Al2GaCo5B2 in P4/mbm was studied in DFT (r2SCAN), where its maximum sphere-projected spin moment equals 0.47 μ_B, its average spin splitting within 1 eV below the valence band maximum equals 0.026 eV, its mean spin splitting ⟨ΔE_s⟩ of the empty bands (lowest 1 eV) equals 0.035 eV, its highest degree of spin polarisation of an electric current equals 9 % and its stabilization energy of the best altermagnetic state over the best competing magnetic state equals -0.2 meV per magnetic atom.
Cu3Mg2Ge in P63/mmc was studied in DFT (r2SCAN), where its unscreened free-carrier plasma energy ħω_p equals 5.30 eV, its lowest bare plasma energy over all polarisations equals 4.47 eV, its lowest plasmon excitation energy equals 15.12 eV, its plasmonic figure of merit −ε′/ε″ at 633 nm equals 0.06, its percentage of solar radiation absorbed by an opaque slab equals 37 % and its T_vis of a 10 nm film equals 15 %.
a BaAl2O4 (0001) [P6322]/SrS2 (001) [I4/mcm] stack was studied in r2SCAN+rVV10, where its work of separation (WoS) equals 0.657 J/m^2, its d_min (film–substrate) equals 2.36 angstrom and its interface dipole barrier equals -0.747 eV.
Pt2La3Si2N3 in I4/mmm was studied in DFT (r2SCAN), where its average Bader charge of La equals 1.75 e, its average Bader charge of Pt equals -1.34 e, its average Bader charge of Si equals 1.74 e and its average Bader charge of N equals -2.02 e.
Within DFT (r2SCAN), SrCuSe2O6 in C2/c is found to have a mean atoms-in-molecules (AIM) basin volume for Sr of 17.4 Å3, a mean atoms-in-molecules (AIM) basin volume for Cu of 11.1 Å3, a mean atoms-in-molecules (AIM) basin volume for Se of 15.1 Å3 and a mean atoms-in-molecules (AIM) basin volume for O of 15.8 Å3.
triclinic copper(II) tungstate was studied in DFT (r2SCAN), where its volume per atom equals 11 Å³/atom. Experimentally, CuWO4 (P-1) has a volume of 11.10 Å³/atom (diffraction).
Within r2SCAN shifted to the HSE06 gap, BaLiClF2 in Cmcm is found to have a zero-frequency electronic refractive index of 1.62, an optical dielectric constant of 2.62, a real part of the complex refractive index at 589 nm of 1.63, a double refraction at long wavelengths of 0.027, a birefringence at 589 nm of 0.029 and an Abbe no. of 61.
the PdLaGe2Si(100) surface in I4mm (8.9 Å film) was studied in DFT (r2SCAN), where its DOS near E_F (about ±0.2 eV) equals 0.318 states/eV per atom.
amorphous In16Zn14.7Sn10.2O59.1 was studied in r2SCAN+rVV10 (remark: a learned potential made the glass), where its mass density equals 6.46 g cm⁻³.
Within r2SCAN+rVV10, BaLi3Sb2 in C2/m is found to have an electric field gradient V_zz at Ba of 2.12 ×10²¹ V/m², a η_Q(Ba) of 0.67, a magnitude of C_Q(Ba) of 12.1 MHz and a frequency of the uppermost Ba NQR line of 6.49 MHz.
TbFrO2 in P63/mmc was studied in hybrid DFT (HSE06) (remark: 4f levels left out), where its computed band gap E_g equals 4.0 eV.
Within r2SCAN with HSE06 band edges, the Hf vacancy (VHf) in Hf2CN4 in P-3m1 (in equilibrium with the phases into which the crystal would decompose) is found to have a charge-state +2 formation energy (E_F at the VB maximum) of 2.60 eV, a charge-state +1 formation energy (E_F at the VB maximum) of 4.35 eV, a charge-state 0 formation energy (E_F at the VB maximum) of 6.70 eV, a charge-state -1 formation energy (E_F at the VB maximum) of 8.08 eV, a charge-state -3 formation energy (E_F at the VB maximum) of 10.82 eV and a charge-state -4 formation energy (E_F at the VB maximum) of 12.53 eV.